Computed values

compound & symmetry & case & theory & remark & result & lab value \\
\hline
aluminum fluoride AlF$_3$ & Im$\bar{3}$, cubic & - & r2SCAN & - & electron–LO-phonon coupling constant α$_e$ 3.05; electron polaron stabilization energy 259 meV; polaron mass for electrons 1.1 m_0; average LO phonon energy 81 meV & - \\
magnesium zinc manganese oxide MgZn$_2$Mn$_3$O$_8$ & P1, triclinic & - & r2SCAN+U & - & Curie–Weiss temperature 62 K & - \\
C32H40Cl4N2Pd & P-1 & - & r2SCAN+rVV10 & - & principal component of the electric field gradient at the nitrogen site 0.36 ×10²¹ V/m²; asymmetry parameter of the electric field gradient at N 0.71; magnitude of the N quadrupole coupling constant 0.179 MHz; highest NQR transition frequency for N 0.166 MHz & - \\
TaN(10$\bar{1}$1) (P$\bar{6}$m2)/tetragonal BaSe$_3$(101) Schottky contact & - & - & r2SCAN+rVV10 with HSE06 band edges & this method failed a lab check: a barrier's change between two metals on one substrate & Schottky barrier to the conduction band 0.70 eV; Schottky barrier to the valence band 1.16 eV & - \\
Fe-Co-Al compound FeCoAl$_{12}$ & Amm2, orthorhombic & - & r2SCAN & - & optical dielectric constant (real part, 633 nm) -5.0; imaginary part of the dielectric constant at a wavelength of 633 nm 41 & - \\
La-Ni-Zn compound LaNiZn & P$\bar{6}$2m, hexagonal & (0001) facet, Ni$_2$Zn$_3$-terminated, with La$_3$Ni beneath and, on the other side, La$_3$Ni-terminated, with Ni$_2$Zn$_3$ beneath & r2SCAN & - & average surface formation energy 1.24 J m-2; average tensile surface stress (τ$_{11}$ + τ$_{22}$)/2 1.0 N/m & - \\
Sr2CaMg & I4/mmm & - & r2SCAN & - & second-order elastic constant C$_{11}$ 29.5 GPa; second-order elastic constant C$_{12}$ 6.0 GPa; second-order elastic constant C$_{13}$ 14.0 GPa; second-order elastic constant C$_{33}$ 22.1 GPa; second-order elastic constant C$_{44}$ 12.9 GPa; second-order elastic constant C$_{66}$ 9.6 GPa & - \\
CuScSe2 & P3m1 & temperature: 300 & Boltzmann equation in PET-MAD, on a structure that the potential relaxed and DFT didn't & - & average lattice thermal conductivity at 300 K from the Boltzmann transport equation with a machine-learned potential 3.89 W/m·K; κ$_L$ along the highest-κ$_L$ direction (BTE, MLIP, 300 K) 4.34 W/m·K; lowest directional lattice thermal conductivity at 300 K from the Boltzmann transport equation with a machine-learning interatomic potential 3.00 W/m·K; κ$_L$,max/κ$_L$,min at 300 K (MLIP, BTE) 1.45; mean lattice contribution to the thermal conductivity at 300 K with all elements monoisotopic (Boltzmann equation, machine-learnt potential) 3.92 W/m·K; average phonon linewidth as a percentage of frequency at 300 K from a BTE calculation with a machine learning potential (MLP) 3.00 % & - \\
ordered AgTe$_{0.5}$SeS$_{0.5}$ & Cc, monoclinic & - & r2SCAN + spin-orbit coupling & The undoped crystal's own electrons and holes change the coefficient by 10 μV/K or more up to 10¹⁸ per cm³ at 600 K and up to 10¹⁹ at 900 K, and the second set's often at heavier doping and lower temperature too. Those values hang on the gap, and on giving electrons and holes the same relaxation time. r2SCAN usually makes a gap too narrow. HSE06 gives these bands a gap of 1.24 eV & Seebeck coefficient S (undoped, DOS scattering, 600 K) -225 uV/K; Seebeck coefficient S (undoped, DOS scattering, 900 K) -115 uV/K & - \\
Sr2YOsO6 & P21/c & - & r2SCAN & - & largest site-resolved magnetic moment 1.37 μ_B; saturation magnetic polarisation J$_s$ 0.00 T; ferromagnetic stabilization energy relative to the lowest competing magnetic order -48 meV per magnetic atom & ordered moment = 1.91 μB (powder, for Os, neutron diffraction) \\
hexagonal La$_2$O$_3$ & - & oxygen vacancy complexed with nitrogen replacing oxygen & PBE0 & the host may rearrange around N_O(+2); a level of N_O–v_O may be missing & pairing energy (positive if bound) for N$_{O}$ (q = +2) + V$_{O}$ (q = +2) → (N$_{O}$-V$_{O}$) (q = +4) -0.33 eV & - \\
rhombohedral NaScO$_2$(0001)/hexagonal BN(0001) interface & - & - & r2SCAN+rVV10 with HSE06 band edges & - & E$_v$(NaScO$_2$) - E$_v$(BN) 3.04 eV; E$_c$(NaScO$_2$) - E$_c$(BN) 3.31 eV & - \\
lanthanum iron rhodium oxide La$_2$FeRhO$_6$ & P2$_1$/c, monoclinic & - & r2SCAN+U & - & calculated Kane parameter E$_p$ for the transition across the lowest direct bandgap 0.05 eV; calculated blueshift of the optical absorption onset from the electronic band gap 0.14 eV; birefringence at 589 nm 0.506; refractive index at 589 nm 2.82 & - \\
ordered Ba$_{0.5}$Sr$_{0.5}$AgTeF & P4mm, tetragonal & lithium replacing strontium & HSE06 & - & acceptor ionization energy (0/-) 0.07 eV; charge-state transition level (0/-) under the CBM 2.22 eV & - \\
potassium sodium vanadium selenide KNa$_2$VSe$_4$ & I$\bar{4}$2m, tetragonal & - & HSE06 & - & heat of formation -1.06 eV atom⁻¹ & - \\
N$_2$H$_9$InP$_2$O$_8$ & Fdd2, orthorhombic & - & r2SCAN & - & magnitude of the In quadrupole coupling constant 78.9 MHz; highest NQR transition frequency for In 13.1 MHz; principal component of the electric field gradient at the phosphorus site 1.64 ×10²¹ V/m²; asymmetry parameter of the electric field gradient at P 0.75 & - \\